Calculated properties

r2SCAN predicts that Ag5 In4 Sr2 [Fmmm] has a formation energy of -0.27 eV per atom. r²SCAN + SOC predicts that holes in CdI2-type SiS2 [P-3m1] has a Seebeck coefficient at 600 K (doping 1e+18 per cm³) of 770 μV/K, a Seebeck coefficient at 600 K (doping 1e+19 per cm³) of 572 μV/K, a Seebeck coefficient at 600 K (doping 1e+20 per cm³) of 374 μV/K and a Seebeck coefficient at 600 K (doping 1e+21 per cm³) of 185 μV/K. r2SCAN predicts that the Si3 Y1 (101) surface [I4/mmm] (terminated by 2 Si, with Si beneath) has a tensile surface stress averaged over directions of 1.8 N/m. r2SCAN gives Cu1 Ga1 Zr1 [P63/mmc] a mean Bader basin volume (Zr) of 14.3 Å³, a mean Bader basin volume (Cu) of 16.3 Å³ and a mean Bader basin volume (Ga) of 18.0 Å³. r²SCAN + SOC predicts that chalcopyrite Ga0.5Al0.5N has a valence spin splitting of 0.00 meV and a conduction spin splitting of 0.00 meV. r2SCAN gives Zr3Rh7Si4 [C2/m] a calculated band gap of 0.00 eV. r²SCAN+rVV10 shifted to the HSE06 gap predicts that ordered PtTe0.5Se1.5 [C2/m] has a refractive index at 589 nm (nearly perpendicular to the bc plane) of 3.14, a refractive index at 589 nm (along b) of 4.94 and a refractive index at 589 nm (at 6° from c) of 4.96. r2SCAN predicts that MgZn2-type HfAl2 has a formation energy of -0.51 eV per atom. Experimentally, Mg2 N3 P1 (Cmc21) has a band gap of 5.0 eV (powder, diffuse reflectance). sX-LDA gives Mg2 N3 P1 [Cmc21] a calculated band gap of 4.56 eV. r²SCAN + SOC gives holes in Ba2 O2 Se1 Te1 Zn2 [P3m1] a Seebeck coefficient at 900 K (doping 1e+18 per cm³) of 529 μV/K, a Seebeck coefficient at 900 K (doping 1e+19 per cm³) of 332 μV/K, a Seebeck coefficient at 900 K (doping 1e+20 per cm³) of 145 μV/K and a Seebeck coefficient at 900 K (doping 1e+21 per cm³) of 68 μV/K. HSE06 + SOC predicts that electrons as charge carriers in Ca3 O1 Si1 [Pm-3m] has a highest power factor over relaxation time (300 K) of 4.7 ×10¹⁰ W/(m K² s), a highest power factor over relaxation time (600 K) of 12 ×10¹⁰ W/(m K² s) and a highest power factor over relaxation time (900 K) of 22 ×10¹⁰ W/(m K² s). r2SCAN gives ordered Sr0.5Ca0.5O2 [C2] a calculated least direct gap of 4.06 eV. MACE-MPA-0 (machine-learned potential) gives C11b Cr2Al ((110)-plane biaxial strain: +1.6%) an energy relative to the unstrained cell of 6.344 meV/atom and a mean in-plane stress, positive in tension of 4.856 GPa. r²SCAN+U gives LiNbO3-type NiTiO3 (at a temperature of 300 K) a median free path (heat carriers) of 43 nm, a median speed (heat carriers) of 3.9 km/s and a median lifetime (heat carriers) of 9.5 ps. r2SCAN predicts that Gd1 O6 Ru1 Sr2 [C2/m] has an electrons per atom (filled shells, O 2p) of 5.0 and a band centre from the valence band top (filled shells, O 2p) of -2.53 eV. SG4 predicts that In4 N1 Sb3 [P3m1] has a density of states within about 0.2 eV of the Fermi level of 0.222 states/eV per atom. r²SCAN+rVV10 predicts that As1 Mg1 P1 Sn1 [Cc] (at a temperature of 600 K) has a frequency below which heat is carried (50%) of 39 cm-1 and a frequency below which heat is carried (90%) of 97 cm-1. B3LYP predicts that Cd1 Cu2 Ge1 Se3 Te1 [Cm] has a calculated least direct gap of 0.84 eV, a density of 5.38 g/cm³ and an energy above competing phases of 10 meV/atom. r2SCAN gives CaAl2P2 [P63/mmc] a density of 2.429 g/cm³, a mean distance to the nearest neighbour of 2.525 Å, a lattice constant a of 3.831 Å, a lattice constant c of 16.78 Å and a mean distance from the Ca site to its 6 nearest neighbours of 2.920 Å. r2SCAN gives Ag1 O8 Pt1 S2 [C2/m] a mean spins with what they induce (Pt) of 1 μB. r²SCAN+rVV10 with HSE06 band edges predicts that Fm-3m TbTe(100) on Fm-3m AgCl(100) (remark: this method failed a lab check: a barrier's change between two metals on one substrate; 4f levels left out) has an electron barrier of 0.65 eV and a hole barrier of 1.71 eV. r2SCAN gives Mg1 S5 Sr2 Zr1 [Cmc21] a volume of 23.7 Å³ per atom. r²SCAN+rVV10 gives K2Te (110)/LiH (100) a work of separation of 0.271 J/m², a shortest distance across of 2.84 Å and an interface dipole of -0.422 eV. HISS gives As incorporated on the Se sublattice (next to 1 Rh and 2 Sb) in a sheet of Rh1 Sb1 Se4 (sublattice concentration 1/24) an electron affinity of 6.05 eV.